Calculated properties

HSE06 run on Br3Ce2O (C2/m) finished: calculated energy gap = 1.24 eV
PBEsol run on MgO2Zn (I41/amd) finished: formation energy = -2.11 eV atom⁻¹
r2SCAN+rVV10 run on AuKPS2Se (C2/m) finished: effective hole mass parallel to b = 0.57 m_0, valence-band hole effective mass at an angle of 9° to the reciprocal axis a* = 1.0 m_0, effective hole mass along a direction tilted 9° from the c axis = 1.6 m_0
r2SCAN+U run on MnO11Pb5Sb2 (Cmcm) finished: atomic volume = 15.2 Å^3/atom; vs measured: volume = 14.98 Å³/atom (diffraction)
r2SCAN run on N4NaSi2Ta (P63/mmc) finished: K0 = 163 GPa
r2SCAN with HSE06 band edges run on zinc selenogallate (P-42m), silicon at the gallium position (Si_Ga) finished: trap level Et − Ev (0/+) = 2.15 eV, trap depth Ec − Et (0/+) = 0.02 eV
r2SCAN run on La3SrZn4 (P4/mmm) finished: magnitude of the Zn quadrupole coupling constant = 1.33 MHz, highest Zn NQR frequency = 0.389 MHz
r2SCAN run on CCeClN2 (P21/m) finished: energy above the hull (EAH) = 0.0 meV atom⁻¹, cohesive energy = 5.90 eV atom⁻¹, ρ = 4.56 g cm⁻³
HSE06 run on YWN3 (Ama2) finished: ion-clamped dielectric constant = 6.25, refractive index (RI) = 2.50, double refraction = 0.145, reflectance in the transparent region below the gap = 0.184, clamped-ion polarisability = 11.2 Å³ per formula unit
optB88-vdW run on K4CdAs2 (R-3m), at 4 GPa finished: direction-averaged hole mass mh (harmonic mean) = 2.026 m_0
HSE06 run on (101)-oriented MgO3Zn2 surface (Cc), outermost layer MgO3Zn2, subsurface MgO3Zn2, from the bulk band edges finished: valence band maximum below the vacuum level = 6.84 eV
r2SCAN+rVV10 with HSE06 band edges run on monolayer MoS2 on Ga(010) (remark: this method failed a lab check: a barrier's change between two contacts, against spectra) finished: electron Schottky barrier = 0.539 eV, hole Schottky barrier = 1.54 eV
r2SCAN+rVV10 run on CsPrS2 (R-3m), at a temperature of 300 K finished: phonon frequency at 50% of cumulative κ_lat (grain size 100 nm) = 58 1/cm, phonon frequency at 90% of cumulative κ_lat (grain size 100 nm) = 121 1/cm
r2SCAN+U+rVV10 run on Fe2(C2O4)(HPO4)2·4H2O (P21/c) finished: mean net atomic charge of Fe from Bader analysis = 2.04 e, mean net atomic charge of H from Bader analysis = 0.65 e, mean net atomic charge of C from Bader analysis = 1.75 e, mean net atomic charge of P from Bader analysis = 3.89 e, mean net atomic charge of O from Bader analysis = -1.37 e
r2SCAN+rVV10 run on AuSbTe (P3m1) finished: Vzz(Sb) = 2.11 ×10²¹ V/m², η of the EFG at Sb = 0.00, magnitude of the Sb quadrupole coupling constant = 27.7 MHz, highest Sb NQR frequency = 8.31 MHz, Vzz(Te) = 8.07 ×10²¹ V/m², η of the EFG at Te = 0.00
r2SCAN run on Y8Se (P-62m) finished: mean Y Bader volume = 30.3 Å³, mean Se Bader volume = 32.8 Å³
r2SCAN run on Pd3Zn8 (C2/m) finished: interband ε2 at 0.5 eV = 85, interband ε2 at 0.75 eV = 56, interband ε2 at 1 eV = 28, interband ε2 at 1.25 eV = 17, interband ε2 at 1.5 eV = 16, interband ε2 at 2 eV = 14
r2SCAN run on La2ZrIr4Ge3 (P-4m2) (remark: metallic, and in good metals electrons carry most of the heat) finished: Pugh's ratio B/G = 2.78, vl = 4.45 km s⁻¹, transverse sound velocity = 2.19 km s⁻¹, mean sound speed = 2.46 km s⁻¹, ΘD = 273 K, minimum lattice thermal conductivity = 0.68 W m⁻¹ K⁻¹
r2SCAN run on Sr2ZnGa3 (Cm) finished: plasma energy = 3.37 eV, root-mean-square Fermi velocity = 5.86 ×10⁵ m/s, resistivity–mean free path product (ρλ) = 26.1 ×10⁻¹⁶ Ω m², minimum plasma frequency = 2.93 eV, maximum Drude plasma frequency = 3.91 eV, ρ0λ along the best axis = 19.9 ×10⁻¹⁶ Ω m²
r2SCAN shifted to the HSE06 gap run on Y3O2(SeO3)2Cl (Pnma) finished: index of refraction along a at a wavelength of 589 nm = 1.90, refractive index n along [010] at λ = 589 nm = 1.87, refractive index along the c axis at 589 nm = 1.87
r2SCAN run on CrV (Pm-3m) finished: interband ε2 at 3 eV = 36, interband ε2 at 5 eV = 8.4
r2SCAN+rVV10 run on 1L-WSe2 contacted by Co(10-10) finished: unrelaxed work of separation W_sep = 0.934 J m⁻², interlayer distance = 2.32 Å, work function Φ of the contact = 4.86 eV, E_vac(with sheet) − E_vac(without sheet) = -0.671 eV
r2SCAN run on C3Ta2V2 (C2/m) finished: mean Ta Bader volume = 12.9 Å³, mean V Bader volume = 9.8 Å³, mean C Bader volume = 11.2 Å³
r2SCAN run on GaNiZn2 (P63/mmc) finished: magnitude of the Zn quadrupole coupling constant = 7.40 MHz, highest Zn NQR frequency = 2.22 MHz, Vzz(Ga) = 14.3 ×10²¹ V/m², η of the EFG at Ga = 0.00, magnitude of the Ga quadrupole coupling constant = 59.2 MHz, highest Ga NQR frequency = 29.6 MHz
r2SCAN + SOC run on YAgOS (R-3m) finished: r2SCAN-calculated gap including spin-orbit effects = 1.37 eV
r2SCAN+rVV10 with dielectric-dependent hybrid r2SCAN band edges run on cubic CdSe(110) on chalcopyrite AgAlTe2(110), fit 3 (remark: this method missed its lab check) finished: ΔEv (CdSe relative to AgAlTe2) = -0.81 eV, ΔEc (CdSe relative to AgAlTe2) = -1.34 eV
r2SCAN+rVV10 and r2SCAN run on Mg5TeSe4 (P3m1) finished: strongest IR peak position = 268 1/cm, IR intensity of the most intense mode = 1598 km/mol, total infrared intensity = 2824 km/mol, maximum polar-mode LO frequency ωLO = 337 1/cm
r2SCAN with HSE06 band edges run on yttrium(III) borohydride (Fm-3c), calcium at the yttrium position (Ca_Y) finished: trap level Et − Ev (-/+) = 2.78 eV, trap depth Ec − Et (-/+) = 3.11 eV
r2SCAN+U run on (01-1)-oriented FMnO4P surface (P-1), outermost layer half a layer of O, subsurface P, half a layer of O and 2 O, from the bulk band edges finished: E_vac − E_CBM = 7.65 eV
HSE06 run on RbLiThO3 (Cmcm) finished: calculated energy gap = 5.27 eV
DD-RSH-CAM with spin-orbit coupling run on BIBO (BiBO) finished: offset of the lowest direct gap above the band gap calculated with DD-RSH-CAM = 0.32 eV
r2SCAN run on ZrIrZn (Cmcm) finished: electronic density of states at the Fermi level N(EF) = 0.37 per eV per atom